Simulation summary

When Tl$_2$CdGeSe$_4$ (I$\bar{4}$2m) is calculated with DD-r²SCANH with spin-orbit coupling, the calculated bandgap energy is 1.21 eV. In experiments on it, the band gap is 1.71 eV (tetragonal).
We ran r2SCAN meta-GGA on Li$_5$NCl$_2$ (R$\bar{3}$m) and found that its net spin moment is 0.00 μB per atom.
We ran DFT-LDA on RuNiAl$_2$ (P4/mmm) and found that its DOS within ~0.2 eV of E$_F$ is 0.354 states/eV per atom and its ⟨v$_F$⟩ is 5.316 10⁵ m/s.
We ran HSE06@PBE on NaCl-type BaSe and found that its calculated bandgap energy is 2.69 eV. When it is measured, the band gap is 3.6 eV.